{"formula": "rubidium fluoroberyllate", "sg": "Pnma, #62", "case": "(001) surface, Rb-terminated, with 2 F beneath, from the bulk band edges", "xc": "HSE06", "surface electron affinity [eV]": -0.92}
{"formula": "K₃UF₇", "sg": "I4₁/a, #88", "xc": "r²SCAN+U", "energy above hull [meV/atom]": 20, "density [g/cm³]": 4.22, "experiment": "K3UF7 (α, cubic, Fm-3m): density = 4.12 g/cm³ (X-ray diffraction)"}
{"formula": "CaNi3B", "sg": "P4mm", "xc": "SevenNet-l3i5 (machine-learned potential)", "lowest optical phonon at the zone centre (negative if imaginary) [cm⁻¹]": 128.4}
{"formula": "cubic SrTiO3", "sg": "Pm-3m", "case": "Cu on Sr's site", "xc": "r²SCAN with HSE06 band edges", "remark": "The perfect crystal gains by a distortion that a defect or a carrier set off in another calculation, so it is probably unstable at 0 K, and these numbers are for the undistorted form", "transition level above valence band (+1/0) [eV]": 1.35, "transition level below conduction band (+1/0) [eV]": 1.99, "transition level above valence band (0/-1) [eV]": 2.29, "transition level below conduction band (0/-1) [eV]": 1.04}
{"formula": "carborundum", "sg": "P6̄m2, #187", "case": "at p = 2 GPa", "xc": "BEEF-vdW", "volume [Å³ per atom]": 13.8, "experiment": "SiC (R3m) at ambient pressure: volume = 10.33 Å³/atom (diffraction)"}
{"formula": "TiNb₃C₄", "sg": "Cmmm, #65", "xc": "r2SCAN", "nearest neighbours (Ti–C) [Å]": 2.20, "nearest neighbours (Nb–C) [Å]": 2.22}
{"formula": "Pb6CdTeO10", "sg": "C2221", "case": "(011) surface, ending in 2 Pb (out of Pb2O2) over 2 O (out of Pb2O2) and PbO, from the bulk band edges", "xc": "r2SCAN", "surface ionization energy [eV]": 5.51}
{"formula": "Hf3AlAs", "sg": "Cmcm", "xc": "r2SCAN", "elastic Debye temperature [K]": 266.1}